Computed values

Experiment gives O3 Sr1 Ti1 (Pm-3m) a formation enthalpy of -1671 kJ/mol (298 K, Kubaschewski's thermochemical tables). orthorhombic O3 Sr1 Ti1 (Imma) was studied in r2SCAN, where its E_f equals -3.45 eV atom⁻¹.